Simulation summary

| crystal | symmetry | theory | remark | formation enthalpy [eV atom⁻¹] | experimental value |
|---|---|---|---|---|---|
| NiAuCu2In8 | I4/mmm | r2SCAN | - | -0.2 | - |
| RbAuCl<sub>4</sub> | C2/c | MS2 | - | -1.0 | formation enthalpy = -614 kJ/mol, or -1.06 eV/atom (isoperibol solution calorimetry) |
| Mn<sub>3</sub>Fe | Immm | r²SCAN+rVV10 | - | 0.0 | - |
| Gd<sub>3</sub>Au<sub>3</sub>Sb<sub>4</sub> | I-43d | r²SCAN+rVV10 | - | -0.9 | - |
| cubic CdS | F-43m | r²SCAN+D4 | - | -0.8 | formation enthalpy = -148 kJ/mol (at 298 K, by oxide melt solution calorimetry) |
| LaPt<sub>2</sub>In | R-3m | r2SCAN | - | -1.0 | - |
| ScV<sub>6</sub>Ga<sub>6</sub> | Immm | r2SCAN | - | -0.3 | - |
| PbSnTe<sub>2</sub> | P4/mmm | r²SCAN+rVV10 | - | -0.4 | - |
| TiAgPtAl | I-4m2 | PBEsol | - | -0.6 | - |
| KAgMnBr<sub>6</sub> | P312 | r²SCAN+U+rVV10 | - | -0.9 | - |
| MgRu<sub>2</sub>Ir<sub>3</sub> | P-62m | r2SCAN | - | 0.0 | - |
| Ba<sub>2</sub>AsTe<sub>4</sub> | P2<sub>1</sub>/m | r²SCAN+rVV10 | - | -1.1 | - |
| Y<sub>3</sub>O<sub>2</sub>F<sub>5</sub> | Pnma | r2SCAN | - | -4.3 | - |
| Sr<sub>2</sub>PtTeO<sub>6</sub> | C2/m | r2SCAN | - | -2.0 | - |
| Ba6Y2CoTa3O18 | R-3 | r²SCAN+rVV10 | - | -3.3 | - |
| NaCaP | P-62m | HSE06 | doubtful: it includes the strain energy of another functional's geometry | -0.9 | - |
| VAu | P21/m | PET-OMat-S (machine-learned potential) | - | 0.0 | - |
| ordered Hf<sub>0.5</sub>Ti<sub>1.5</sub>NbN<sub>3</sub> | P312 | HSE06 | - | -1.3 | - |
| LiHfPd | P4/nmm | r2SCAN | - | -0.5 | - |
| orthorhombic DyFe4Si2 | Pnnm | r2SCAN | - | -0.4 | - |
| AuBiSb | C2 | r²SCAN+rVV10 | - | 0.0 | - |
| C<sub>15</sub>H<sub>19</sub>NO<sub>4</sub> | P-1 | r²SCAN+rVV10 | - | -0.3 | - |
| TiAuAl | F-43m | rSCAN | - | -0.5 | - |
| GeSbTe | P3m1 | HSEsol | - | 0.0 | - |